First-principles data

With PBE, we obtain for the (100) surface plane of platinum nickel silicide PtNiSi2 [Pmn2_1, No. 31] (3.5 Å thick layer) a WF of 4.54 eV.

With r2SCAN, we obtain for CsMoAsO6 [P4_3, No. 78] a heat of formation of -1.85 eV per atom.

With r2SCAN, we obtain for MnAl2B6 [R-3m] a total magnetic moment per atom of 0.38 Bohr magnetons per atom.

Calculations on Tl3F7 [C2/c] with r2SCAN+rVV10 yield a total magnetic moment per atom of 0.00 Bohr magnetons per atom.

With r2SCAN, we obtain for the thallium bismuth manganese chloride Tl3Bi2Mn2Cl13 [P1, No. 1] a calculated density of 4.33 g/cm3, an E_hull (compound itself excluded from the hull) of 35 meV per atom and a cohesion energy of 3.01 eV per atom.

With PBE+rVV10L, we obtain for a nanosheet of indium gallium sulfide InGaS2 (2L, θ = 180°, S atop S) a calculated smallest direct gap of 1.600 eV.

Calculations on the strontium palladium phosphide SrPd2P2 [I4/mmm, No. 139] with PBEsol yield a D(E) averaged from about 0.2 eV below to about 0.2 eV above EF of 0.366 states/eV per atom, an isotropic shear modulus μ (Hill approximation) of 56.85 GPa, a Hill-averaged Young's modulus of 147.1 GPa, a C11 of 187.8 GPa, a C12 of 66.15 GPa and a C13 of 90.84 GPa.

With r2SCAN+rVV10, we obtain for BiI2Cl [Immm] a hole effective mass in the heaviest direction of 1.41 mₑ, a separation ΔE between the top valence band and the next lower band at the hole band edge of 0.78 eV, a minimum CB to CB+1 separation ΔE_min around the CBM of 1.69 eV and a minimum splitting between the top two valence bands near the VBM of 0.25 eV.

Calculations on intermetallic PtIn2 [Fm-3m, No. 225] with PBEsol (remark: without LO-TO splitting) yield a maximum zone-center phonon frequency (no LO-TO splitting) of 139 cm⁻¹.

With PBEsol, we obtain for neutral antisite magnesium on the chromium sublattice in magnesiochromite (MgCr2O4) (28-atom supercell) (remark: not the ground state) a total spin moment ms of the cell of 20 μB and a largest atomic spin magnetic moment of 2.799 μB.

With PBEsol on HSE06 bands + spin-orbit coupling, we obtain for AlSb [F-43m] (+3% uniaxial strain along [110]) a spherically averaged electron mobility μn (300 K) of 231.7 cm² V⁻¹ s⁻¹, a longitudinal electron mobility (parallel to stress, 300 K) of 521.7 cm² V⁻¹ s⁻¹, a mean transverse electron mobility (⊥ to the loading axis, 300 K) of 86.62 cm² V⁻¹ s⁻¹, a μh (300 K, directional average) of 1025 cm² V⁻¹ s⁻¹, a μh along the stress axis at room temperature of 490.0 cm² V⁻¹ s⁻¹ and an average hole mobility perpendicular to the stress at room temperature of 1293 cm² V⁻¹ s⁻¹. Experimentally, unstrained AlSb (cubic, F-43m) has an electron mobility of 200 cm²/(V s) (300 K). Experimentally, unstrained AlSb (zincblende, F-43m) has a hole mobility of 400 cm²/(V s) (300 K).

With LDA, we obtain for the beryllium zinc selenide BeZn2Se3 [Immm, No. 71] (remark: doubtful) a D(E) averaged from about 0.2 eV below to about 0.2 eV above EF of 0.170 states/eV per atom.

With r2SCAN, we obtain for tetragonal SrC2 [I4/mmm] (+2% uniaxial strain along [110], other dimensions held) a ⟨dNN⟩ of 1.763 Å, a shortest Sr nearest-neighbour distance of 2.778 Å and a distance from Sr to its farthest first-shell neighbor of 3.026 Å.

With r2SCAN, we obtain for the barium indium telluride BaIn2Te4 [Cccm, No. 66] a calculated Eg^dir of 1.45 eV.

With r2SCAN, we obtain for intermetallic Th3IrBe2Al3 [P-62m, No. 189] a calculated energy gap of 0.00 eV.

Calculations on the lead magnesium tungsten oxide Pb2MgWO6 [C2/m, No. 12] with HSE06 yield a calculated energy gap of 3.22 eV.

Calculations on Li3ScF6 [P321] with r2SCAN yield an atomic volume of 10.3 Å^3/atom.

With r2SCAN+rVV10, we obtain for the potassium gallium fluoride KGaF3 [R-3m, No. 166] a calculated density of 3.45 g/cm3, an E_hull (compound itself excluded from the hull) of 134 meV per atom and a cohesion energy of 4.05 eV per atom.

Calculations on LiBiPoI2 [R3m] with optB86b-vdW yield a total magnetic moment per atom of 0.00 Bohr magnetons per atom.

Calculations on ScPd [Pm-3m] with isotropic Eliashberg theory in PBEsol yield an isotropic Eliashberg Tc of 0.1 K.

With PBEsol, we obtain for the strontium silicide SrSi2 [R-3m, No. 166] a calculated density of 3.282 g/cm3, a ⟨dNN⟩ of 2.696 Å, an a of 3.891 Å, a cell length c of 16.65 Å and a mean Sr-site bond distance (CN = 8) of 3.225 Å. Experiment gives SrSi2 (phase not stated) a density of 3.35 g/cm³ (cubic).

With rev-vdW-DF2, we obtain for TlCdO2Cl [Pmmn] a total magnetic moment per atom of 0.00 Bohr magnetons per atom.

With PBEsol, we obtain for barium replacing strontium in strontium gallium nitride Sr6GaN5 [P6_3/mcm, No. 193] (1 out of 12) an a of 6.663 Å, a cell length c of 12.97 Å and a relative variation of the volume per atom of 1.414 %.

With r2SCAN+U, we obtain for the barium manganese oxide BaMn3O4 [Cm, No. 8] a total magnetic moment per atom of 0.00 Bohr magnetons per atom.

Calculations on the lanthanum silver silicide LaAgSi [P-6m2, No. 187] with r2SCAN yield a calculated density of 6.39 g/cm3, an E_hull (compound itself excluded from the hull) of 42 meV per atom, a cohesion energy of 4.40 eV per atom and an electronic DOS g(EF) of 0.50 per eV per atom.

With HSE06, we obtain for the copper gold iodide CuAuI2 [Cccm, No. 66] a calculated energy gap of 2.27 eV.

Calculations on zincblende InP [F-43m, No. 216] ((111) in-plane biaxial strain of -1%) with Vashishta (force field) yield an atomic volume of 25.0 Å^3/atom. Experiment gives unstrained InP (F-43m) a volume of 25.27 Å³/atom (diffraction).

With MACE-MPA-0 (machine-learned potential), we obtain for CaGaSiH [P3m1] (-1.5% biaxial strain in the (0001) plane) an elastic strain energy of 3.762 meV per atom and an average of the two in-plane principal stresses (tension taken as positive) of -2.437 GPa.

Calculations on intermetallic TiAgIrAl [F-43m, No. 216] with PET-OMAD-S (machine-learned potential) (remark: without LO-TO splitting) yield a maximum zone-center phonon frequency (no LO-TO splitting) of 283 cm⁻¹.

With r2SCAN, we obtain for TiFeH2 [Cmmm] a heat of formation of -0.25 eV per atom.

With LDA, we obtain for zincblende ZnTe an atomic volume of 26.9 Å^3/atom. In the lab, it shows a volume of 28.08 Å³/atom (diffraction).

Calculations on the potassium chromium arsenide K3CrAs2 [Ibam, No. 72] with r2SCAN yield a calculated density of 2.80 g/cm3, a cohesion energy of 2.43 eV per atom and an electronic DOS g(EF) of 0.301 per eV per atom.